Li3MnCuAs2 [P63mc, hexagonal]
functional: r²SCAN
electron effective mass: 0.88 m₀

SrAc2Te7 [Cmmm, orthorhombic]
functional: r²SCAN+rVV10, for the best-conducting or the mean polarisation
lowest plasmon resonance energy (max-conductivity or avg. polarization): 2.38 eV

Y2C [Fd-3m, cubic]
functional: r²SCAN+rVV10
maximum local magnetic moment: 0.04 μB
μ0M: 0.08 T
spin polarization ratio at the Fermi energy (absolute value): 12 %
FM stabilisation energy against the most favourable competing order: 11 meV per magnetic atom

antifluorite Rb2Se [Fm-3m]
functional: r²SCAN+D4
remark: doubtful
directionally averaged hole effective mass (harmonic mean): 2.648 m₀

AgInS2 [R-3m, rhombohedral]
functional: PET-OMAD-S (machine-learned potential)
cell volume per atom: 19.1 Å³/atom
experiment: volume 19.76 Å³/atom (diffraction)

MoOs3 [P63/mmc, hexagonal]
functional: the RPA on formation and cohesion (on PBEsol's orbitals)
cohesive energy in the random-phase approximation: 7.73 eV per atom
formation energy E_f at the RPA level: -0.06 eV per atom

HfZn2 [Fd-3m, cubic], same cell size and shape as HfW2
functional: GGA-PBEsol
density of states within about 0.2 eV of the Fermi energy: 1.179 states/eV per atom
orientationally averaged unscreened plasma frequency: 3.958 eV
orientation-averaged ρλ product: 9.282 10⁻¹⁶ Ω m²

MgCdSe2 [P3m1, trigonal]
functional: PET-OMAD-S (machine-learned potential)
formation energy from the elements: -0.89 eV per atom

Li2CN2 [I4/mmm, tetragonal]
functional: HSE
calculated Eg: 4.87 eV

Na2ZnSiS4 [I-42m, tetragonal]
functional: PET-OMAD, quasi-harmonic to first order (on a structure that the potential relaxed and DFT didn't)
αL (directional avg., 300 K, ML potential): 30.8 ppm/K
Grüneisen parameter γ at 300 K (MLIP): 1.61
a-axis CTE at 300 K (MLIP): 39.5 ppm/K
linear thermal expansivity parallel to b at T = 300 K (machine-learned force field): 39.5 ppm/K
αc (300 K, MLIP): 13.5 ppm/K

Ta2Si [I4/mcm, tetragonal], 4 GPa
functional: GGA-PBEsol
ρλ along the c-axis: 15.68 10⁻¹⁶ Ω m²

PdGeF8 [Imm2, orthorhombic]
functional: GGA-PBE
calculated minimum direct energy gap: 0.77 eV